First-principles data

| crystal | symmetry | system | theory | remark | result | experiment |
|---|---|---|---|---|---|---|
| Ge3(PO4)F3 | P1 | conduction electrons | HSE06 + spin-orbit coupling | - | 600 K Seebeck coefficient when doped to 1e+18 carriers per cubic centimeter -714 uV/K; 600 K Seebeck coefficient when doped to 1e+19 carriers per cubic centimeter -516 uV/K; 600 K Seebeck coefficient when doped to 1e+20 carriers per cubic centimeter -321 uV/K; 600 K Seebeck coefficient when doped to 1e+21 carriers per cubic centimeter -144 uV/K | - |
| C14H12BrNO4 | C2 | - | r2SCAN+rVV10 shifted to the HSE06 gap | - | refractive index at 589 nm in a direction 14° from the a axis 1.58; n (E ∥ b, λ = 589 nm) 1.87; refractive index (589 nm, 29° from c) 1.92 | - |
| Ag6As2O6SeS | R3 | - | MACE-MPA-0 (machine-learned potential) | - | heat of formation -0.4 eV per atom | - |
| K2CdSiTe4 | I-42m | +1.2% shear strain between [110] and [001] | r²SCAN | - | softest optical mode frequency at q = 0 (negative if unstable) 45.32 cm⁻¹; ⟨ε∞⟩ 6.025; mean long-wavelength refractive index 2.455 | - |
| YCoIn2 | Cmcm | - | r²SCAN | - | worst-axis ρ0λ 40.4 ×10⁻¹⁶ Ω m² | - |
| chalcopyrite CdGeP2 | I-42d | uniaxially strained by -0.5% along [001] | DD-RSH-CAM | - | computed minimum direct band gap 1.649 eV | unstrained CdGeP2 (chalcopyrite, I-42d): band gap 1.8 eV (298 K) |
| YSc2Te | Cmcm | - | r2SCAN+rVV10 | - | worst-axis ρ0λ 66.5 ×10⁻¹⁶ Ω m²; degree of spin polarization of the current 35 % | - |
| K2Cu3US5 | Cmcm | at 300 kelvin | r²SCAN | metallic, and in good metals electrons carry most of the heat; the lattice part leaves out scattering by electrons, so may be too high | grain-interior phonon thermal conductivity parallel to a at 100 nm grain size 2.2 W/mK; κL ∥ b (within one 100 nm grain) 0.51 W/mK; c-axis lattice thermal conductivity of a single 100 nm grain 0.85 W/mK | - |
| Bi2Hg3S2Cl8 | C2/m | - | HSE06 | - | computed band gap 3.9 eV | band gap 3.26 eV (optical measurement) |
| 2H-SnS2 | - | pressure: 3 GPa | rev-vdW-DF2 | - | softest optical mode frequency at q = 0 (negative if unstable) 203.7 cm⁻¹; lattice thermal conductivity at 300 K, averaged over x, y and z 10.41 W/mK; phonon thermal conductivity κph in the plane normal to c at 300 K 13.68 W/mK; κl,avg (300 K, no isotope scattering) 10.72 W/mK | SnS2 (P-3m1): thermal conductivity 3.45 W/(m K) (nanostructure, 16 nm, in the basal plane, 295 K, microfabricated thermoelectric measurement platform) |
| Ti2Ir5GaB2 | P4/mbm | - | r²SCAN | - | Vzz at the Ti nucleus 3.88 ×10²¹ V/m²; EFG asymmetry parameter η at the Ti site 0.89; magnitude of e²qQ/h at the Ti site 23.2 MHz; position of the highest-frequency peak in the titanium NQR spectrum 4.55 MHz; Vzz at the Ga nucleus 2.73 ×10²¹ V/m²; EFG asymmetry parameter η at the Ga site 0.05 | - |
| Nb2Ir2Au | P4/mbm | - | r²SCAN | - | V/N 17 A^3/atom | - |
| ScZnSn2 | P4/mmm | - | r²SCAN | - | worst-axis ρ0λ 13.5 ×10⁻¹⁶ Ω m² | - |
| Sn2GeF8 | C2/m | - | r2SCAN+rVV10 | - | E_exf 12.6 meV Å⁻²; energy cost per atom of exfoliating a layer 38 meV atom⁻¹; single-layer ionisation potential 6.85 eV; electron affinity (EA) of a single layer 2.29 eV | - |
| Sr2CaAg | Cmcm | - | r²SCAN | - | log-log slope of magnetic moment versus volume -2.16; bulk modulus −V(∂P/∂V) 18.4 GPa | - |
| Ba5Bi2O2 | C2/m | electrons | r2SCAN + spin-orbit coupling | The undoped crystal's own electrons and holes change the coefficient by 10 μV/K or more up to 10¹⁸ per cm³ at 900 K, and the second set's often at heavier doping and lower temperature too. Those values hang on the gap, and on giving electrons and holes the same relaxation time. r2SCAN usually makes a gap too narrow. HSE06 gives these bands a gap of 1.11 eV | 300 K Seebeck coefficient when doped to 1e+18 carriers per cubic centimeter -535 uV/K; 300 K Seebeck coefficient when doped to 1e+19 carriers per cubic centimeter -338 uV/K; 300 K Seebeck coefficient when doped to 1e+20 carriers per cubic centimeter -154 uV/K; 300 K Seebeck coefficient when doped to 1e+21 carriers per cubic centimeter -54 uV/K | - |